Computed values

* SrNiSb (I41md): r²SCAN total magnetic moment per atom 0.00 μ_B/atom
* ordered Ge1.5Si1.5N4 (C2, monoclinic): LDA (remark: doubtful: it includes the strain energy of another functional's geometry) formation energy from the elements -0.85 eV atom⁻¹
* Bi2Ca3 (P-3m1, trigonal): PBE (remark: doubtful: it relaxed to a cell whose proportions differ from the given one's by over 8%) calculated band gap E_g 0.54 eV
* Fe5AcAs3 (P21/m, monoclinic): r²SCAN formation energy from the elements -0.32 eV atom⁻¹
* ZnAuNa (Pnma, orthorhombic): r²SCAN+rVV10 calculated band gap E_g 0.00 eV
* Lu2O6S (C2/c, monoclinic): r²SCAN total magnetic moment per atom 0.00 μ_B/atom
* Au2TlSb (Pmc21), no spin: r²SCAN mean atomic volume 27.0 Å³ per atom
* Sr2FeH6 (Fm-3m), (111) surface, 12.9 Å film: HSE06 (remark: doubtful) conduction band minimum below the vacuum level 1.01 eV
* SnBaS2 (Cc, monoclinic): r²SCAN+rVV10 formation energy from the elements -1.51 eV atom⁻¹
* 2H-SiC (P63mc, hexagonal), 6 GPa: PET-OMAD-S (machine-learned potential) bulk modulus K 239 GPa [observed: SiC (β (cubic), F-43m) at ambient pressure: bulk modulus = 224 GPa]
* Zn2MnAs2 (P-3m1, trigonal): PBE mean atomic volume 18.7 Å³ per atom
* Zr2CN (P4/mmm, tetragonal): PBEsol θ_D from elastic constants 726.6 K
* SrCa2I4Br2 (C2/m), temperature: 300: Boltzmann equation in PET-MAD, on a structure that the potential relaxed and DFT didn't proportion of lattice thermal conductivity due to interband phonon tunnelling at 300 K (Boltzmann transport, machine-learned interatomic potential) 18 %, relative weight of the four-phonon channel in the scattering of phonons that carry heat, from MLIP-based Boltzmann transport at 300 K 20 %, Λ_50 at 300 K (phonon BTE, MLIP) 4.6 nm
* Al3PAs2 (P3m1, trigonal), (10-10) biaxial strain, ε = +2%: GFN1-xTB (tight binding) mean atomic volume 22.0 Å³ per atom
* C3O3N3Cl3 (P-62m, hexagonal): r²SCAN+D4 density ρ 1.73 g/cm³
* CoNa2F4 (Fd-3m, cubic): r²SCAN+U formation energy from the elements -2.67 eV atom⁻¹
* double perovskite OsFeCa2O6: r²SCAN density ρ 6.16 g/cm³, energy above the convex hull of competing phases 42 meV atom⁻¹, cohesive energy (E_coh) 5.60 eV atom⁻¹
* TiO2 (P3121, trigonal): MACE-MPA-0 (machine-learned potential) mean atomic volume 19.7 Å³ per atom [observed: TiO2 (P42/mnm): volume = 10.40 Å³/atom (diffraction)]
* NiAs-type SnPt (P63/mmc, hexagonal), 6 GPa: optB88-vdW calculated band gap E_g 0.00 eV [observed: SnPt (B8_1, P63/mmc) at ambient pressure: band gap = 0 eV (a metal, no gap)]
* SmMnCoSiC (C2/m): r²SCAN density ρ 7.14 g/cm³, energy above the convex hull of competing phases 19 meV atom⁻¹, DOS at E_F 0.31 per eV per atom
* cubic BaSnO3 (Pm-3m): r²SCAN calculated E_P at the smallest direct gap 5.68 eV
* CrLiRb2F6 (Fm-3m, cubic), double counting: following, kelvin: 600: PBEsol+DMFT at 600 K magnetic-ion PDOS normalized to the total DOS at the poorer DMFT gap edge (0 when the gap is absent or determined by a wide band) 86 %, mean long-time local moment on chromium in dynamical mean-field theory 2.9 Bohr magnetons
* TaWMoIr (F-43m): MACE-MPA-0 (machine-learned potential) lowest zone-centre optic mode frequency (negative when imaginary) 109.2 1/cm
* H–Si–O–Si–Br dimers at +2% strain: r²SCAN ΔSCF with a full core hole Si 2p binding energy shift of the right atom 1.59 eV